DFT results

Ga1 Ge2 Na5 (space group P2₁/m, monoclinic)
functional: r²SCAN
E(VB) − E(VB−1): 0.00 eV

Ge4 S1 Se4 Sn1 (space group R3m, rhombohedral), +0.75% strain applied along the [11̄00] axis
functional: r²SCAN
min. optical phonon freq. at Γ (imag. as negative): 35.13 cm-1

Pt3 Ta1 Zn2 (space group P4/mmm, tetragonal)
functional: r²SCAN
interband part of Im ε(ω) at a photon energy of 0.5 eV: 43
interband part of Im ε(ω) at a photon energy of 0.75 eV: 36
interband part of Im ε(ω) at a photon energy of 1 eV: 35
interband part of Im ε(ω) at a photon energy of 1.25 eV: 29
interband part of Im ε(ω) at a photon energy of 1.5 eV: 29
interband part of Im ε(ω) at a photon energy of 2 eV: 23

amorphous Si82Zn18 oxide
functional: r2SCAN+rVV10
remark: a learned potential made the glass
specific heat capacity in the harmonic approximation at 100 K: 0.263 J g⁻¹ K⁻¹
specific heat capacity in the harmonic approximation at 150 K: 0.397 J g⁻¹ K⁻¹
specific heat capacity in the harmonic approximation at 200 K: 0.509 J g⁻¹ K⁻¹
specific heat capacity in the harmonic approximation at 250 K: 0.601 J g⁻¹ K⁻¹
specific heat capacity in the harmonic approximation at 300 K: 0.679 J g⁻¹ K⁻¹
specific heat capacity in the harmonic approximation at 400 K: 0.796 J g⁻¹ K⁻¹

rutile SnO₂, -1.5% strain applied along the [110] axis
functional: GGA-PBEsol
min. optical phonon freq. at Γ (imag. as negative): 93.57 cm-1
mean phonon thermal conductivity κph at a temperature of 300 K: 36.73 W/mK
basal-plane (⊥ c) lattice thermal conductivity at T = 300 K: 31.54 W/mK
c-axis lattice thermal conductivity at 300 K: 47.10 W/mK
directionally averaged lattice thermal conductivity at 300 K without isotope scattering: 38.54 W/mK
measured: unstrained SnO2 (P42/mnm): thermal conductivity 0.302 W/(cm K) (ceramic, 310.5 K, 98 wt% SnO2, bulk density 6.56 g/cm3), thermal conductivity 98 W/(m K) (along c, 300 K); unstrained SnO2 (rutile, P42/mnm): thermal conductivity 55 W/(m K) (in the basal plane)

Ca2 O7 Ru2 (space group Fd3̄m, cubic), neutral O vacancy (V(O)), lattice site 8a (0.12 0.12 0.12), μ_O at the O-rich limit
functional: r²SCAN
E_f (unrelaxed): 3.11 eV
net moment change: 0.0 μB

Hf1 Nb1 Sn2 Ta1 Zr1 (space group Ama2, orthorhombic)
functional: PET-OMAD-S (machine-learned potential)
S-wave velocity of the polycrystalline material: 1.798 km s⁻¹
elastic-constant Debye temperature TD: 220.6 K

Mg1 Nd2 Ni2 (space group P4/mbm, tetragonal)
functional: r²SCAN
mean Bader effective charge QB of Nd: 1.16 e
mean Bader effective charge QB of Mg: 0.82 e
mean Bader effective charge QB of Ni: -1.56 e

C24H36N2O6S2 (space group P-1)
functional: r2SCAN+rVV10
carbon 2p occupation number per atom: 2.9
VBM-referenced center of mass of the occupied C 2p partial DOS: -4.81 eV
hydrogen 1s occupation number per atom: 0.7
VBM-referenced center of mass of the occupied H 1s partial DOS: -5.45 eV
oxygen 2p occupation number per atom: 4.9
VBM-referenced center of mass of the occupied O 2p partial DOS: -3.41 eV

Ge3 Hf5 (space group P6₃/mcm, hexagonal), one germanium and one hafnium atom with their lattice sites swapped, charge: 0
functional: r²SCAN
remark: ends as another defect, in which an exchanged atom lies far from the site that it was given
swap energy ΔE_swap for two nearby atoms: 4.73 eV

Hf2RhIrAs2 (space group Pm)
functional: r²SCAN
atomic volume: 18.6 Å^3/atom

Ga2 Li1 P1 Se2 (space group I4̄m2, tetragonal)
functional: DFT-LDA
electron band mass: 0.14 mₑ

Y12Co6Bi (space group Im-3)
functional: r²SCAN
DOS at the Fermi level: 0.53 per eV per atom

Ba1 Fe1 Ru1 Se6 (space group P312, trigonal)
functional: DFT-LDA
ΔEf: -0.50 eV/atom

film of SiO₂ (100) [I4̄2d] on Sr₂Nb₂O₇ (010)
functional: r2SCAN+rVV10 with HSE06 band edges
valence band discontinuity ΔEv (positive if higher in SiO₂): -0.828 eV
conduction band discontinuity ΔEc (positive if higher in SiO₂): 2.95 eV

Mo1 O7 Te1 Zn2 (space group P2₁, monoclinic), O vacancy (V(O)), Wyckoff position 2a (0.25, 0.99, 0.05)
functional: HSE
ε(2+/0) − Ev: 2.84 eV
Ec − ε(2+/0): 1.96 eV

Pd1 Pt3 Zr4 (space group Pm, monoclinic)
functional: r²SCAN
density of states at the Fermi level with spin-orbit coupling: 0.60 per eV per atom

MoNi7 (space group Fm-3m), -1.5% biaxial strain in the (001) plane
functional: GGA-PBEsol
atomic volume: 10.8 Å^3/atom

Ba1 O8 Pd1 S2 (space group C2/m, monoclinic), N dopant on an O site (N(O)), 8j position, fractional coordinates 0.0, 0.26, 0.31, at the defect's most favourable allowed chemical potentials
functional: r2SCAN with HSE06 band edges
midgap formation energy: 3.28 eV

Cu1 Sb5 Ti10 (space group C2, monoclinic)
functional: GGA-PBEsol
mean density of states in a window of roughly ±0.4 eV centred on EF: 0.951 states/eV per atom

K2 O12 Ta1 Te3 (space group R3̄m, rhombohedral)
functional: r²SCAN
magnetization M: 0.00 μB per atom

Ba2FeSbO6 (space group Fm-3m)
functional: r2SCAN+U
largest sphere-integrated spin magnetisation: 4.02 μB

Cu2Au4Al (space group I4/mmm)
functional: r²SCAN
interband part of Im ε(ω) at a photon energy of 0.5 eV: 60
interband part of Im ε(ω) at a photon energy of 0.75 eV: 64
interband part of Im ε(ω) at a photon energy of 1 eV: 49
interband part of Im ε(ω) at a photon energy of 1.25 eV: 26
interband part of Im ε(ω) at a photon energy of 1.5 eV: 14
interband part of Im ε(ω) at a photon energy of 2 eV: 9.4

Ba2 Bi1 Ca2 O1 P1 (space group I4mm, tetragonal)
functional: r2SCAN+rVV10 shifted to the HSE06 gap
refractive index at 589 nm (E ⊥ c): 3.09
refractive index at 589 nm for light polarized along c: 3.12